Simulation summary

r2SCAN+U predicts that rhombohedral B6 Ba2 Co1 O12 in R-3 has a heat capacity C<sub>v</sub> at 50 K of 61 J/(mol K), a heat capacity C<sub>v</sub> at 100 K of 147 J/(mol K), a heat capacity C<sub>v</sub> at 200 K of 246 J/(mol K), a heat capacity C<sub>v</sub> at 298 K of 313 J/(mol K), a heat capacity C<sub>v</sub> at 600 K of 428 J/(mol K) and a heat capacity C<sub>v</sub> at 1000 K of 481 J/(mol K).
DFT-r2SCAN gives hexagonal intermetallic LaYPt<sub>4</sub>Sn<sub>2</sub> in P-6m2 an energy above the hull (EAH) of 39 meV atom⁻¹, a cohesive energy of the solid of 5.70 eV per atom, an electronic DOS g(E<sub>F</sub>) of 0.47 per eV per atom, an unrenormalised electronic heat capacity coefficient of 8.96 mJ/(mol K²), a density ρ of 12.23 g/cm^3 and an E<sub>form</sub> (SOC) of -1.004 eV per atom.
DFT-r2SCAN gives orthorhombic iridium platinum germanide (IrPtGe<sub>2</sub>) in Pmc2<sub>1</sub> an energy above the hull (EAH) of 0.0 meV atom⁻¹, a cohesive energy of the solid of 5.60 eV per atom, an electronic DOS g(E<sub>F</sub>) of 0.14 per eV per atom, an unrenormalised electronic heat capacity coefficient of 1.32 mJ/(mol K²), a density ρ of 13.86 g/cm^3 and an E<sub>form</sub> (SOC) of -0.428 eV per atom.
DFT-r2SCAN predicts that orthorhombic intermetallic CaRuCu in Imma has an energy above the hull (EAH) of 4 meV atom⁻¹, a cohesive energy of the solid of 4.16 eV per atom, an electronic DOS g(E<sub>F</sub>) of 0.43 per eV per atom, an unrenormalised electronic heat capacity coefficient of 3.00 mJ/(mol K²) and a density ρ of 6.62 g/cm^3.
PBEsol+DMFT gives monoclinic iron gold antimonide (FeAuSb<sub>4</sub>) in P2<sub>1</sub>/c a Sommerfeld coefficient γ of 12.924 mJ/(mol K²).
PET-OMat, harmonic, at constant volume, on a structure that the potential relaxed and DFT didn't predicts that FeTa2Te6 in C2/m has a harmonic heat capacity at 298 K by a learned potential of 217.8 J/(mol K).
DFT-r2SCAN gives tetragonal intermetallic Y<sub>2</sub>VPt<sub>9</sub> in P4/mmm an energy above the hull (EAH) of 12 meV atom⁻¹, a cohesive energy of the solid of 6.20 eV per atom, an electronic DOS g(E<sub>F</sub>) of 0.66 per eV per atom, an unrenormalised electronic heat capacity coefficient of 18.8 mJ/(mol K²), a density ρ of 16.77 g/cm^3 and an E<sub>form</sub> (SOC) of -0.833 eV per atom.
PBEsol+DMFT gives the (100) facet of tetragonal intermetallic La<sub>4</sub>CoBi<sub>2</sub> in I4/mmm (film 7.4 angstroms in thickness) a Sommerfeld coefficient γ of 24.388 mJ/(mol K²).
DFT-r2SCAN gives cubic Ni in Fm-3m a heat capacity C<sub>v</sub> at 50 K of 3.2 J/(mol K), a heat capacity C<sub>v</sub> at 100 K of 12.4 J/(mol K), a heat capacity C<sub>v</sub> at 200 K of 20.5 J/(mol K), a heat capacity C<sub>v</sub> at 298 K of 22.8 J/(mol K), a heat capacity C<sub>v</sub> at 600 K of 24.4 J/(mol K) and a heat capacity C<sub>v</sub> at 1000 K of 24.7 J/(mol K). In experiments on Ni (Fm-3m), the heat capacity is 26.1 J/(mol K) (298.15 K, evaluated compilation).
DFT-r2SCAN gives ZrCoRu2C in P4/mmm an energy above the hull (EAH) of 126 meV atom⁻¹, a cohesive energy of the solid of 6.40 eV per atom, an electronic DOS g(E<sub>F</sub>) of 0.27 per eV per atom, an unrenormalised electronic heat capacity coefficient of 3.15 mJ/(mol K²) and a density ρ of 9.42 g/cm^3.
r2SCAN+rVV10 predicts that monoclinic Nb1 Ni2 Se2 Te1 in P2<sub>1</sub>/m has an energy above the hull (EAH) of 39 meV atom⁻¹, a cohesive energy of the solid of 4.64 eV per atom, an electronic DOS g(E<sub>F</sub>) of 0.37 per eV per atom, an unrenormalised electronic heat capacity coefficient of 5.22 mJ/(mol K²), a density ρ of 6.69 g/cm^3 and an E<sub>form</sub> (SOC) of -0.553 eV per atom.
DFT-r2SCAN predicts that monoclinic Li<sub>5</sub>CmO<sub>5</sub> in C2/m has an energy above the hull (EAH) of 33 meV atom⁻¹, a cohesive energy of the solid of 4.52 eV per atom, an electronic DOS g(E<sub>F</sub>) of 0.28 per eV per atom, an unrenormalised electronic heat capacity coefficient of 0.79 ×10⁻⁴ k_B/K per atom, a density ρ of 5.02 g/cm^3 and a net magnetic moment of 5 μB per formula unit.